Calculated properties

According to DFT-r2SCAN, GaIrSc [P-62m, No. 189] has an imaginary part of the interband dielectric function at 3 eV of 16 and an imaginary part of the interband dielectric function at 5 eV of 9.5.

According to DFT-r2SCAN, WLa3O6Cl3 [P6_3/m, No. 176] has an average La vibrational frequency ωav of 126 cm-1, an average W vibrational frequency ωav of 200 cm-1, an average O vibrational frequency ωav of 439 cm-1 and an average Cl vibrational frequency ωav of 177 cm-1.

At the r2SCAN+U+rVV10 level, SnCrK2Br6 [P2_1/c, No. 14] shows an average Bader charge of K of 0.85 e, an average Bader charge of Cr of 1.30 e, an average Bader charge of Sn of 1.20 e and an average Bader charge of Br of -0.70 e.

According to DFT-r2SCAN, GaAu3BaS4 [C2/m, No. 12] has a computed Eg of 1.94 eV.

According to DFT-r2SCAN, HfMg15 [P-6m2, No. 187] has a principal component of the electric field gradient at the hafnium site of 4.51 ×10²¹ V/m², an asymmetry parameter of the electric field gradient at Hf of 0.00, a magnitude of the Hf quadrupole coupling constant of 367 MHz and a highest-frequency Hf NQR line of 78.7 MHz.

According to DFT-r2SCAN, WErC2 [Pnma, No. 62] has a shear modulus μ of 128 GPa, a modulus of elasticity in tension of 322 GPa, a lateral contraction ratio ν of 0.26, a crystallographic density Dx of 12.3 g/cm³, a bulk modulus of 223 GPa and a universal anisotropy index (5G_V/GR + KV/KR − 6) of 0.07.

At the DFT-r2SCAN level, Au4CuPd5 [P4/mmm, No. 123] shows a plasma frequency of 6.35 eV, a root-mean-square Fermi velocity of 7.20 ×10⁵ m/s, a product of resistivity and mean free path of 9.80 ×10⁻¹⁶ Ω m², a lowest Drude plasma frequency of 5.63 eV, a maximum plasma energy ħω_p of 6.68 eV and a ρ0λ along the best axis of 8.40 ×10⁻¹⁶ Ω m².

At the DFT-r2SCAN level, Pd2Sr2TeSeO12 [C2, No. 5] shows an average electron effective mass of 2.41 m_0.

According to TASK, Al2Ga3InN6 [C222, No. 21] has a hole effective mass (harmonic mean over directions) of 0.530 m_0.

According to DFT-PBEsol, Hf5ZrAlAs2 [Amm2] has a formation enthalpy of -0.66 eV atom⁻¹.

According to r2SCAN+rVV10, MgSrTl2Cl6 [R-3, No. 148] has a minimum Mg–Cl interatomic distance of 2.49 Å, a minimum Sr–Cl interatomic distance of 2.84 Å and a minimum Tl–Cl interatomic distance of 3.19 Å.

According to DFT-PBEsol, NiFe3Si4 [R3, No. 146] (at 7.5 gigapascals) has a total magnetic moment per atom of 0.24 μB per atom.

At the DFT-r2SCAN level, Zn7Cu2Pt2 [Imm2, No. 44] shows an imaginary part of the interband dielectric function at 0.5 eV of 94, an imaginary part of the interband dielectric function at 0.75 eV of 58, an imaginary part of the interband dielectric function at 1 eV of 36, an imaginary part of the interband dielectric function at 1.25 eV of 23, an imaginary part of the interband dielectric function at 1.5 eV of 16 and an imaginary part of the interband dielectric function at 2 eV of 13.

According to DFT-HSE06, Al2NaCsCl8 [R-3, No. 148] has a computed Eg of 7.01 eV.

According to DFT-r2SCAN, VMo2WTe8 [P3m1, No. 156] has a computed highest occupied to lowest unoccupied eigenvalue gap of 0.106 eV.

At the DFT-PBEsol level, TiPSe [Immm] shows a computed Eg of 0.00 eV.

At the r2SCAN+rVV10 level, VBaRbS4 [P2_1/m, No. 11] shows a formation enthalpy of -1.63 eV atom⁻¹.

According to RPA@r2SCAN, B4As3P [Cm] has a formation enthalpy of -0.22 eV atom⁻¹.

At the DFT-r2SCAN level, K2UHfN4 [P2/m] shows an energy above the convex hull of 0.0 meV per atom, a cohesion energy of 5.34 eV atom⁻¹, a crystallographic density Dx of 7.23 g/cm³ and a formation enthalpy with spin-orbit coupling of -1.281 eV atom⁻¹.

At the HSE06 + SOC level, mobile electrons in rock-salt CsF shows an absolute Seebeck coefficient S(T = 900 K) at doping level N = 1e+18 cm⁻³ of -569 uV/K, an absolute Seebeck coefficient S(T = 900 K) at doping level N = 1e+19 cm⁻³ of -375 uV/K, an absolute Seebeck coefficient S(T = 900 K) at doping level N = 1e+20 cm⁻³ of -210 uV/K and an absolute Seebeck coefficient S(T = 900 K) at doping level N = 1e+21 cm⁻³ of -109 uV/K.

At the DFT-r2SCAN level, AmSeS [P2_1/c, No. 14] (remark: One compound that might be among its lowest competing phases, Am10Se19 (structure by analogy, space group P4_2/n, with 58 atoms in its primitive cell), went uncalculated, so the energy above the hull may be too low) shows an energy above the convex hull of 0.0 meV per atom.

At the DFT-r2SCAN level, Ir-193 Moessbauer spectrometry of Ga2CuIr2MnTi2 [P-4m2, No. 115] shows a ⟨δ⟩ relative to Ir metal of 0.79 mm/s.

Experiment gives GaCsS2 (C2/c) a volume of 30.83 Å³/atom (diffraction). According to DFT-r2SCAN, GaCsS2-mC16 has a volume per atom of 31.6 Å³ per atom.

According to DFT-r2SCAN, ZnCo2Y6 [Immm, No. 71] has a minimum Co–Co interatomic distance of 2.16 Å, a minimum Y–Co interatomic distance of 2.82 Å and a minimum Y–Zn interatomic distance of 2.98 Å.

Experiment gives unstrained TeO2 (P41212) a refractive index of 2.26 (at 633 nm). At the DFT-HSE06 level, paratellurite (TeO2) (biaxial ε∥ = +2%, (001) plane) shows a photon energy at which the absorption coefficient reaches 10 μm⁻¹ of 4.590 eV, an optical reflectivity at a wavelength of 589 nm of 13.11 %, a 589 nm refractive index of 2.135, a k (589 nm) of 0.000, a 193 nm refractive index of 1.919 and a k (193 nm) of 1.249.

At the r2SCAN-L level, Co5RuMoTa [Pmm2, No. 25] shows a computed Eg of 0.00 eV.

At the r2SCAN+rVV10 level, UMnSe4 [P2/m, No. 10] shows a DOS(EF) of 0.29 per eV per atom.

According to r2SCAN+rVV10, Mn5FrTe8 [C2/m, No. 12] has a net μ_spin (SOC) of 20.14 μB per formula unit.

According to DFT-r2SCAN, Zn4Au4Zr3 [Immm, No. 71] has a spectral extent of optical hyperbolicity of 0.00 eV and a mean ε2 over 800–2500 nm (interband only, no Drude term) of 41.

According to r2SCAN+rVV10, R-3 BaSnF6(11-20) with a P-3m1 PtS2(0001) overlayer has a work of separation (WoS) of 0.238 J/m2, a shortest nearest-neighbour distance across the interface of 2.91 Å and an interface dipole of -0.0623 eV.

According to r2SCAN+rVV10, a-(ZrO2)0.953(Ta2O5)0.047 (remark: a learned potential made the glass) has a mean Born charge of O of -2.59 e, a mean Born charge of Ta of 6.03 e and a mean Born charge of Zr of 5.25 e.

At the r2SCAN+rVV10 level, Cmc2_1 Ge2ON2(100) with a Fm-3m ThO2(110) overlayer, coincidence cell 2 shows a work of separation (WoS) of 0.819 J/m2, a shortest nearest-neighbour distance across the interface of 2.35 Å and an interface dipole of -2.87 eV.